When the indium gallium aluminum phosphide InGa$_3$Al$_2$P$_6$ in R3 is calculated with GFN1-xTB (tight binding), the lowest optical-branch frequency at the BZ center (negative for an imaginary mode) is 66.77 cm^-1.
We ran r2SCAN+rVV10 on Ge3AsTe2 in R-3m and found that its density ρ is 5.81 g/cm³, its E$_{coh}$ per atom is 3.39 eV per atom and its N(E$_F$) is 0.094 per eV per atom.
When Li$_2$CdGeS$_4$ in Pmn2$_1$ is calculated with r2SCAN+rVV10, the mean atomic volume is 21.0 A^3/atom. When it is measured, the volume is 21.10 Å³/atom (296 K, diffraction).
We ran DFT-PBE on a (11$\bar{2}$0) slab of ordered CdS$_{0.5}$Se$_{0.5}$ in R$\bar{3}$m (slab thickness = 7.9 Å) and found that its calculated E$_g$ is 0.26 eV.
We ran r2SCAN+D4, averaged at 300 K on BiI$_2$Br in C2/m and found that its average effective mass of holes is 1.58 m_0.
We ran DFT-PBE on the cesium scandium selenide CsScSe$_2$ in R$\bar{3}$m and found that its calculated direct band gap is 2.02 eV.
When the nickel titanium sulfide NiTi$_3$S$_6$ in P$\bar{3}$1c is calculated with DFT (r2SCAN), the density ρ is 3.82 g/cm³, the decomposition energy ΔE$_d$ (compound minus competing phases) is -2 meV per atom, the E$_{coh}$ per atom is 5.04 eV per atom and the N(E$_F$) is 0.42 per eV per atom.
When LiSr2IO6 in Fm-3m is calculated with DFT-PBE, the formation energy is -1.80 eV per atom.